Laboratory data

[lab-measured] Mg3B7ClO13 (Pca21, Z = 4, diffraction): volume of the conventional unit cell = 883.8 Å³
[lab-measured] YTe (Fm-3m, 8 atoms per cell, diffraction): volume of the conventional unit cell = 228.5 Å³
[lab-measured] Nb3Sn (A15, Pm-3n, Z = 2, stoichiometric composition): volume of the conventional unit cell = 148.2 Å³
[lab-measured] Ag3SbS3 (pyrargyrite, R3c, hexagonal axes, Z = 6): volume of the conventional unit cell = 918.1 Å³
[lab-measured] K2PbS2O8 (R-3m, hexagonal axes, 39 atoms per cell, diffraction): volume of the conventional unit cell = 535.1 Å³
[lab-measured] TiZnO3 (R-3, hexagonal axes, 30 atoms per cell, single crystal, single-crystal X-ray diffraction): volume of the conventional unit cell = 310.9 Å³
[lab-measured] Mg3B7ClO13 (Pca21, Z = 4, diffraction): volume of the conventional unit cell = 880.3 Å³
[lab-measured] Tm (P63/mmc, 2 atoms per cell): volume of the conventional unit cell = 60.26 Å³
[lab-measured] C6H7O3F (P1, Z = 1, 150 K, diffraction): volume of the conventional unit cell = 142.6 Å³
[lab-measured] TlBF4 (Pnma, 24 atoms per cell, diffraction): volume of the conventional unit cell = 388 Å³
[lab-measured] RbBr (rock salt, Fm-3m, Z = 4): volume of the conventional unit cell = 325.7 Å³
[lab-measured] PrFe4Sb12 (filled skutterudite, Im-3, Z = 2): volume of the conventional unit cell = 762.3 Å³
[lab-measured] Th3N4 (R-3m, hexagonal axes, Z = 3): volume of the conventional unit cell = 356.2 Å³
[lab-measured] NbC (Fm-3m, Z = 4): volume of the conventional unit cell = 89.08 Å³
[lab-measured] Ge3Ru2 (Pbcn, Z = 8, diffraction): volume of the conventional unit cell = 604.2 Å³
[lab-measured] C10H16F6N10O2Si (P-1, 45 atoms per cell, 295 K, diffraction): volume of the conventional unit cell = 424.5 Å³
[lab-measured] NdIr4B4 (P42/n, Z = 2): volume of the conventional unit cell = 230.5 Å³
[lab-measured] C20H17N3O3 (P1, Z = 1, 293 K, diffraction): volume of the conventional unit cell = 449.3 Å³
[lab-measured] H5C3N2 (P21/c, Z = 4, 163 K, diffraction): volume of the conventional unit cell = 331 Å³
[lab-measured] Ba3Sn2O7 (I4/mmm, Z = 2, powder): volume of the conventional unit cell = 365.9 Å³
[lab-measured] CuRh2S4 (Fd-3m, 56 atoms per cell, diffraction): volume of the conventional unit cell = 938.6 Å³
[lab-measured] BaSrFe4O8 (BaCaFe4O8 type, P-31m, Z = 1, powder, X-ray and neutron diffraction): volume of the conventional unit cell = 208.4 Å³
[lab-measured] Li (P63/mmc, 2 atoms per cell, 78 K, diffraction): volume of the conventional unit cell = 42.69 Å³
[lab-measured] FeF3 (cubic pyrochlore, Fd-3m, Z = 16, 298 K): volume of the conventional unit cell = 1101 Å³
[lab-measured] Zr2Pd (I4/mmm, Z = 2, diffraction): volume of the conventional unit cell = 119.2 Å³
[lab-measured] NiP2H16O10 (C2/c, Z = 4, 293 K, diffraction): volume of the conventional unit cell = 1065 Å³
[lab-measured] ScH3Br3N (P-1, Z = 4, 293 K, diffraction): volume of the conventional unit cell = 627.8 Å³
[lab-measured] BaTm2NiO5 (Immm, Z = 2, diffraction): volume of the conventional unit cell = 241.4 Å³
[lab-measured] Mn2O3 (bixbyite, Ia-3, 80 atoms per cell): volume of the conventional unit cell = 833 Å³
[lab-measured] Ba3BiIr2O9 (C2/c, 60 atoms per cell, diffraction): volume of the conventional unit cell = 910.4 Å³
[lab-measured] CsHgSbSe3 (Cmcm, Z = 4, X-ray diffraction): volume of the conventional unit cell = 776.4 Å³
[lab-measured] ZrMn2 (MgZn2 type (C14), P63/mmc, 12 atoms per cell): volume of the conventional unit cell = 180.1 Å³